DFT results

Calculations on ZrNbCo in Imma with r2SCAN yield an E_above_hull of 134 meV/atom, an atomization energy per atom of 5.69 eV atom⁻¹, a density of states at the Fermi level of 0.77 per eV per atom, an unenhanced Sommerfeld coefficient γ of 5.40 mJ/(mol K²) and a ρ of 7.91 g/cm^3. With r²SCAN+rVV10, we obtain for Hg4Te3Se in Pmn21 an E_above_hull of 16 meV/atom, an atomization energy per atom of 1.82 eV atom⁻¹, a density of states at the Fermi level of 0.005 per eV per atom, an unenhanced Sommerfeld coefficient γ of 0.088 mJ/(mol K²), a ρ of 7.89 g/cm^3 and a ΔE_f with SOC of -0.184 eV atom⁻¹. With r2SCAN, we obtain for Au5Sn4Sb in R-3m an E_above_hull of 37 meV/atom, an atomization energy per atom of 3.35 eV atom⁻¹, a density of states at the Fermi level of 0.45 per eV per atom, an unenhanced Sommerfeld coefficient γ of 10.6 mJ/(mol K²), a ρ of 11.4 g/cm^3 and a ΔE_f with SOC of -0.074 eV atom⁻¹. With r2SCAN, we obtain for MgZr2Ge2 in P4/mbm an E_above_hull of 76 meV/atom, an atomization energy per atom of 4.84 eV atom⁻¹, a density of states at the Fermi level of 0.38 per eV per atom, an unenhanced Sommerfeld coefficient γ of 4.45 mJ/(mol K²) and a ρ of 6.10 g/cm^3. Calculations on V6CoAl in Pm-3 with r2SCAN yield an E_above_hull of 62 meV/atom, an atomization energy per atom of 4.70 eV atom⁻¹, a density of states at the Fermi level of 1.06 per eV per atom, an unenhanced Sommerfeld coefficient γ of 19.92 mJ/(mol K²) and a ρ of 6.30 g/cm^3. Calculations on Ca6P3F in Cmc21 with r²SCAN+rVV10 yield an E_above_hull of 115 meV/atom, an atomization energy per atom of 4.03 eV atom⁻¹, a density of states at the Fermi level of 0.34 per eV per atom, an unenhanced Sommerfeld coefficient γ of 7.9 mJ/(mol K²) and a ρ of 2.27 g/cm^3. With r2SCAN, we obtain for RhPd4Cu5 in P4/mmm an E_above_hull of 44 meV/atom, an atomization energy per atom of 4.20 eV atom⁻¹, a density of states at the Fermi level of 0.58 per eV per atom, an unenhanced Sommerfeld coefficient γ of 13.7 mJ/(mol K²) and a ρ of 10.68 g/cm^3. Calculations on La4SnAs2Te in P2/m with r²SCAN+rVV10 yield an E_above_hull of 38 meV/atom, an atomization energy per atom of 5.25 eV atom⁻¹, a density of states at the Fermi level of 0.23 per eV per atom, an unenhanced Sommerfeld coefficient γ of 4.32 mJ/(mol K²), a ρ of 6.19 g/cm^3 and a ΔE_f with SOC of -1.623 eV atom⁻¹. With r2SCAN, we obtain for monoclinic Co3Se4 an E_above_hull of 36 meV/atom, an atomization energy per atom of 3.77 eV atom⁻¹, a density of states at the Fermi level of 0.10 per eV per atom, an unenhanced Sommerfeld coefficient γ of 1.75 mJ/(mol K²) and a ρ of 6.93 g/cm^3. Measurements on Co3Se4 (bornhardtite, Fd-3m) find a density of 6.17 g/cm³. Calculations on LaNi4Sb12 in Im-3 with r2SCAN yield an E_above_hull of 81 meV/atom, an atomization energy per atom of 3.36 eV atom⁻¹, a density of states at the Fermi level of 0.67 per eV per atom, an unenhanced Sommerfeld coefficient γ of 26.9 mJ/(mol K²), a ρ of 7.62 g/cm^3 and a ΔE_f with SOC of -0.236 eV atom⁻¹. Calculations on La3Ni6Zn5 in Immm with r2SCAN yield an E_above_hull of 36 meV/atom, an atomization energy per atom of 3.70 eV atom⁻¹, a density of states at the Fermi level of 0.60 per eV per atom, an unenhanced Sommerfeld coefficient γ of 19.7 mJ/(mol K²) and a ρ of 7.71 g/cm^3. Calculations on Mn5S6 in C2/m with r2SCAN yield an E_above_hull of 31 meV/atom, an atomization energy per atom of 4.08 eV atom⁻¹, a density of states at the Fermi level of 0.29 per eV per atom, an unenhanced Sommerfeld coefficient γ of 7.5 mJ/(mol K²) and a ρ of 3.97 g/cm^3. With r²SCAN+rVV10, we obtain for V7Se12 in C2/m an E_above_hull of 66 meV/atom, an atomization energy per atom of 4.40 eV atom⁻¹, a density of states at the Fermi level of 0.30 per eV per atom, an unenhanced Sommerfeld coefficient γ of 13.3 mJ/(mol K²) and a ρ of 5.79 g/cm^3. With r2SCAN, we obtain for Mg2Zr3NiIr2Al in Amm2 an E_above_hull of 39 meV/atom, an atomization energy per atom of 5.42 eV atom⁻¹, a density of states at the Fermi level of 0.69 per eV per atom, an unenhanced Sommerfeld coefficient γ of 14.58 mJ/(mol K²), a ρ of 8.27 g/cm^3 and a ΔE_f with SOC of -0.644 eV atom⁻¹. With r2SCAN, we obtain for Ac2UPuN4 in P2/m an E_above_hull of 7 meV/atom, an atomization energy per atom of 5.81 eV atom⁻¹, a density of states at the Fermi level of 0.45 per eV per atom, an unenhanced Sommerfeld coefficient γ of 8.40 mJ/(mol K²), a ρ of 11.81 g/cm^3 and a ΔE_f with SOC of -1.461 eV atom⁻¹. With r2SCAN, we obtain for Sr2Rh4CuSn3 in P-4m2 an E_above_hull of 23 meV/atom, an atomization energy per atom of 4.45 eV atom⁻¹, a density of states at the Fermi level of 0.42 per eV per atom, an unenhanced Sommerfeld coefficient γ of 9.8 mJ/(mol K²), a ρ of 7.90 g/cm^3 and a ΔE_f with SOC of -0.550 eV atom⁻¹. With r2SCAN, we obtain for MgPd6Cu in P4/mmm an E_above_hull of 22 meV/atom, an atomization energy per atom of 4.04 eV atom⁻¹, a density of states at the Fermi level of 1.05 per eV per atom, an unenhanced Sommerfeld coefficient γ of 19.84 mJ/(mol K²) and a ρ of 10.29 g/cm^3. Calculations on UCu2Si2 in I4/mmm with r2SCAN yield an E_above_hull of 0.0 meV/atom, an atomization energy per atom of 4.95 eV atom⁻¹, a density of states at the Fermi level of 0.44 per eV per atom, an unenhanced Sommerfeld coefficient γ of 5.20 mJ/(mol K²), a ρ of 8.83 g/cm^3 and a ΔE_f with SOC of -0.430 eV atom⁻¹. In experiments on UCu2Si2 (I4/mmm), the Sommerfeld coefficient is 20 mJ/(mol K²) (from the specific heat, on a single crystal). With r2SCAN, we obtain for HfNb2Ru5B2 in Cmmm an E_above_hull of 0.0 meV/atom, an atomization energy per atom of 6.93 eV atom⁻¹, a density of states at the Fermi level of 0.23 per eV per atom, an unenhanced Sommerfeld coefficient γ of 5.4 mJ/(mol K²), a ρ of 10.99 g/cm^3 and a ΔE_f with SOC of -0.623 eV atom⁻¹. With r2SCAN, we obtain for BaMgSn2 in Pnma an E_above_hull of 52 meV/atom, an atomization energy per atom of 3.14 eV atom⁻¹, a density of states at the Fermi level of 0.16 per eV per atom, an unenhanced Sommerfeld coefficient γ of 1.56 mJ/(mol K²), a ρ of 5.21 g/cm^3 and a ΔE_f with SOC of -0.572 eV atom⁻¹. With r2SCAN, we obtain for La2Ga5Al3 in Ibam an E_above_hull of 37 meV/atom, an atomization energy per atom of 3.80 eV atom⁻¹, a density of states at the Fermi level of 0.34 per eV per atom, an unenhanced Sommerfeld coefficient γ of 8.1 mJ/(mol K²) and a ρ of 5.69 g/cm^3. With r2SCAN, we obtain for TiMn2AlC2 in P63/mmc an E_above_hull of 7 meV/atom, an atomization energy per atom of 5.45 eV atom⁻¹, a density of states at the Fermi level of 0.42 per eV per atom, an unenhanced Sommerfeld coefficient γ of 5.88 mJ/(mol K²) and a ρ of 5.28 g/cm^3. Calculations on Y2Ag3MgSe6 in C2/m with r2SCAN yield an E_above_hull of 85 meV/atom, an atomization energy per atom of 3.95 eV atom⁻¹, a density of states at the Fermi level of 0.33 per eV per atom, an unenhanced Sommerfeld coefficient γ of 9.4 mJ/(mol K²) and a ρ of 5.84 g/cm^3. With r2SCAN, we obtain for SrMg2AuSi in I4mm an E_above_hull of 7 meV/atom, an atomization energy per atom of 3.21 eV atom⁻¹, a density of states at the Fermi level of 0.37 per eV per atom, an unenhanced Sommerfeld coefficient γ of 4.35 mJ/(mol K²), a ρ of 5.23 g/cm^3 and a ΔE_f with SOC of -0.563 eV atom⁻¹.